Simulation summary

Task: estimate the DFT-r2SCAN result for NiZr₆Cl₁₅ [Im-3m, #229].
Answer: cell volume per atom 24.6 A^3/atom

Q: What does PET-MAD-S 1.6 (machine-learned potential) give for Cd₂Hg₂ZnTe₅ [Cm, #8]?
A: The cell volume per atom is 33.8 A^3/atom.

Q: What does DFT-r2SCAN give for Sr₃AlWN₅ [C2/c, #15]?
A: The cell volume per atom is 17.1 A^3/atom.

Q: What does r2SCAN+rVV10 give for C₄H₁₅NO₁₂Si₅ [P2₁, #4]?
A: The cell volume per atom is 9.4 A^3/atom.

Q: What does DFT-r2SCAN give for Ho₃IrB₇ [Cmcm, #63]?
A: The cell volume per atom is 11.5 A^3/atom.

Task: estimate the PET-OMat-S+D3(BJ) (machine-learned potential) result for chlorine [I-43m, #217].
Answer: cell volume per atom 45.8 A^3/atom
When Cl (Cmce) is measured, the volume is 28.86 Å³/atom (113 K, diffraction).

Task: estimate the DFT-r2SCAN result for HgIn₄SnS₈ [R3m, #160].
Answer: cell volume per atom 24.2 A^3/atom

Q: What does DFT (LDA) give for silver (ε_biax = +1.5% in the (110) plane)?
A: The cell volume per atom is 16.3 A^3/atom.
In the lab, unstrained Ag (Fm-3m) shows a volume of 17.06 Å³/atom (diffraction).

Q: What does DFT-r2SCAN give for Cu₄SiTe₄ [Pnma, #62]?
A: The cell volume per atom is 24.0 A^3/atom.

Task: estimate the DFT-r2SCAN result for Ca₃Pt₇Si₂ [R-3m, #166].
Answer: cell volume per atom 18.0 A^3/atom

Task: estimate the DFT-r2SCAN result for K₅EuMo₄O₁₆ [P2/m, #10].
Answer: cell volume per atom 16.7 A^3/atom

Q: What does DFT-r2SCAN give for La₂STe₂ [Cmc2₁, #36]?
A: The cell volume per atom is 33.7 A^3/atom.

Task: estimate the r2SCAN+rVV10 result for MgCeNi₂P₂ [P-3m1, #164].
Answer: cell volume per atom 15.4 A^3/atom

Task: estimate the DFT-r2SCAN result for MgHf₂O₅ [Cmcm, #63].
Answer: cell volume per atom 13.2 A^3/atom

Task: estimate the DFT-PBEsol result for MgGa [C2/m, #12].
Answer: cell volume per atom 18.9 A^3/atom
In experiments on MgGa (I41/a), the volume is 19.16 Å³/atom (diffraction).

Q: What does DFT-r2SCAN give for Rh₄InAs₃ [Imm2, #44]?
A: The cell volume per atom is 16.4 A^3/atom.